Computed values

| crystal | space group | system | method | remark | result | expt. |
|---|---|---|---|---|---|---|
| orthorhombic Cu3Sn(001) contact to tetragonal PbBrF(001) | - | - | r2SCAN+rVV10 with HSE06 band edges | this method failed a lab check: a barrier's change between two metals on one substrate | barrier height ΦBp 2.56 eV | - |
| InSbTe3 | P2_1/m, monoclinic | valence-band holes | r2SCAN with spin–orbit coupling | The undoped crystal's own electrons and holes change the coefficient by 10 μV/K or more up to 10²⁰ per cm³ at 300 K, up to 10²¹ at 600 K and up to 10²¹ at 900 K, and the second set's often at heavier doping and lower temperature too. Those values, of which some even have their sign reversed, hang on the overlap, and on giving electrons and holes the same relaxation time. r2SCAN can close a real gap. HSE06 gives these bands no gap | thermoelectric power (TEP) at 900 K with doping of 1e+18 per cubic centimetre -49 μV K⁻¹; thermoelectric power (TEP) at 900 K with doping of 1e+19 per cubic centimetre -47 μV K⁻¹; thermoelectric power (TEP) at 900 K with doping of 1e+20 per cubic centimetre -25 μV K⁻¹; thermoelectric power (TEP) at 900 K with doping of 1e+21 per cubic centimetre 67 μV K⁻¹ | - |
| Zr4Pt3NiGe4 | R3m, rhombohedral | - | r2SCAN meta-GGA | doubtful | lattice thermal conductivity κL along c at room temperature 6.646 W m-1 K-1 | - |
| Pb3SnSe3Te | R3m, rhombohedral | biaxial ε∥ = -3%, (0001) plane | PET-OMat-S (machine-learned potential) | doubtful: the cell's symmetry or starting geometry may have kept it from a lower structure; without LO-TO splitting | top zone-centre optical mode 156 1/cm | - |
| Pb2AlUS6 | P2_1/c, monoclinic | - | r2SCAN meta-GGA | - | cohesion energy 4.33 eV per atom; calculated density 6.30 g/cm^3; ΔEf with SOC -1.042 eV per atom | - |
| Cu2PdO3 | Cccm, orthorhombic | - | r2SCAN+U | - | rigidity modulus 38 GPa; elastic modulus (E) 105 GPa | - |
| MnCuAl2 | P4/mmm, tetragonal | - | r2SCAN meta-GGA | - | absorption cross section per particle volume (C_abs/V) for a small sphere immersed in water, 400 to 700 nm 16 μm²/μm³; absorption cross section per particle volume (C_abs/V) for a small sphere immersed in water, 700 to 1350 nm 7.9 μm²/μm³ | - |
| orthorhombic zinc silicon nitride | Pna2_1, orthorhombic | - | rev-vdW-DF2 | - | cell length a 5.260 angstrom; lattice constant b 6.274 angstrom; unit-cell parameter c 5.052 angstrom | a = 5.246, b = 6.28, c = 5.022 Å (powder XRD, on the paper's own axes) |
| orthorhombic Y2TiO5 | - | substitutional tantalum impurity at the titanium site (TaTi) | the study of a defect in HSE06 (with r2SCAN's lattice and size correction) | - | donor level below the CBM (HSE06) 0.79 eV; HSE06 acceptor ionisation energy of the defect, measured from the top of the valence band 5.11 eV; HSE06 ionization energy of the deepest defect level, measured from the nearer band edge 0.79 eV | - |
| C15H18FeLiN | P-1, triclinic | - | HSE06 hybrid DFT | - | calculated Eg 4.69 eV | - |
| Ca2Pd6Sb | R-3m, rhombohedral | (10-11)-oriented surface | r2SCAN meta-GGA | - | surface energy σ 1.10 J/m2 | - |
| C31H26N2O4S2 | P1, triclinic | - | r2SCAN+rVV10 | - | a-axis hole mass mh,a 17 m0 | - |
| Mn(H2PO4)2·4H2O | P-1 | - | r2SCAN+U+rVV10 | - | rigidity modulus 13.1 GPa; elastic modulus (E) 34.9 GPa; Poisson coefficient 0.33; calculated density 2.24 g/cm^3; inverse volume compressibility 33.0 GPa; universal elastic anisotropy (AU) 1.4 | - |
| Sb2TeS2 | R3m, rhombohedral | missing sulfur atom (VS), Wyckoff 3a (0, 0, 0.83), at the chemical potential limit that most favors the defect | r2SCAN+rVV10 with HSE06 band edges | further charges may be stable | energy of formation for net charge +2 with the electron chemical potential at the VBM -1.05 eV; energy of formation for net charge 0 with the electron chemical potential at the VBM 0.65 eV | - |
| BaSe2S | Cc | - | r2SCAN+rVV10 shifted to the HSE06 gap | - | refractive index n along [010] at λ = 589 nm 2.39; index of refraction at 589 nm for light polarized 8° from the c-axis 2.59; refractive index at 589 nm nearly normal to the bc plane 3.00 | - |
| ordered CsCl0.2I0.8 | Immm, orthorhombic | - | RS-DDH | - | calculated min. direct gap 6.436 eV | - |
| monoclinic Ir4Si5(001) contact to monoclinic YTaO4(010) | - | - | r2SCAN+rVV10 with HSE06 band edges | this method failed a lab check: a barrier's change between two metals on one substrate | barrier height ΦBn 0.880 eV; barrier height ΦBp 4.75 eV | - |
| TlSbO3 | P-31c, trigonal | - | r2SCAN+rVV10 | - | calculated Eg 2.73 eV | - |
| CdBe4S3Te2 | Imm2 | +2.25% shear strain between [001] and [100] | LAK | - | electron effective mass m* 0.62 m0 | - |
| EuAuP | P6_3/mmc, hexagonal | - | DFT (PBEsol) | - | minority-spin electron-phonon coupling constant λ 0.039; minority-spin transport electron-phonon coupling constant 0.035 | - |
| BaPt2Si2 | Fddd, orthorhombic | - | r2SCAN meta-GGA | - | calculated density 8.85 g/cm^3; E_compound − E_competing phases 77 meV/atom; cohesion energy 5.49 eV per atom; density of states at the Fermi energy 0.50 per eV per atom | - |
| Ta9Sn2Pb | C2/m, monoclinic | biaxial ε∥ = -3.6%, (100) plane | r2SCAN meta-GGA | - | lowest zone-center optical phonon frequency (negative if imaginary) 59.98 1/cm | - |
| cuprous aluminum tetrabromide (CuAlBr4) | P-42c, tetragonal | bromine self-interstitial (Br(i)) | r2SCAN+rVV10 with HSE06 band edges | - | unpaired electron number in the q = 0 state 1; unpaired electron number in the q = -1 state 0.00 | - |
| LaTa3O9 | Pnma | interstitial Ta | r2SCAN with HSE06 band edges | further charges may be stable | zero-phonon line for hole capture in charge state +3 2.74 eV; dFC (hole capture, initial charge state +3) 0.88 eV; mean phonon energy ħω for hole capture at q = +3 59 meV; lower limit on the Huang–Rhys factor for hole capture by a center of charge +3 14.9; classical barrier height Eb for nonradiative h⁺ capture at q = +3 0.99 eV; photoluminescence peak energy for radiative recombination of a valence-band hole with the defect in charge state +3 1.86 eV | - |
| Ti2NbCu | P4/mmm, tetragonal | - | r2SCAN meta-GGA | - | Ti 3d orbital occupancy per atom 2.9; mean energy of the filled titanium 3d states measured from the Fermi level -1.39 eV; Nb 4d orbital occupancy per atom 4.6; mean energy of the filled niobium 4d states measured from the Fermi level -1.56 eV; Cu 3d orbital occupancy per atom 9.6; mean energy of the filled copper 3d states measured from the Fermi level -3.44 eV | - |
| Cu5ZnAl2 | I4/mmm, tetragonal | - | r2SCAN meta-GGA | - | L* value 76; CIE 1976 a* coordinate 10; b* value -4; C* 10 | - |
| La7Sn3N2 | Cmmm, orthorhombic | - | r2SCAN meta-GGA | - | La 5d projected DOS at the Fermi level (states/eV per La atom) 0.67; La 4f projected DOS at the Fermi level (states/eV per La atom) 0.11; Sn 5s projected DOS at the Fermi level (states/eV per Sn atom) 0.018; Sn 5p projected DOS at the Fermi level (states/eV per Sn atom) 0.27; N 2p projected DOS at the Fermi level (states/eV per N atom) 0.052 | - |
| Y2Ni3B6 | Cmmm, orthorhombic | - | r2SCAN meta-GGA | - | rigidity modulus 147 GPa; elastic modulus (E) 353 GPa | - |
| Rb4La3CeSe8 | R-3m, rhombohedral | T = 600 K | r2SCAN+rVV10 | - | κL along a 1.7 W m-1 K-1; lattice contribution to the b-axis thermal conductivity 1.7 W m-1 K-1; κL along c 0.97 W m-1 K-1 | - |
| orthorhombic CrSBr(001)/cubic Si(100) | - | - | r2SCAN+rVV10 with HSE06 band edges | - | valence-band edge of CrSBr above that of Si -0.879 eV; conduction-band edge of CrSBr above that of Si -0.262 eV | - |
| MoTeO2F6 | Cm, monoclinic | - | r2SCAN+rVV10 | - | rigidity modulus 11 GPa; elastic modulus (E) 29 GPa | - |
| MgCr2V2S8 | Imm2, orthorhombic | - | r2SCAN meta-GGA | - | atomic volume 18.8 Å³/atom | - |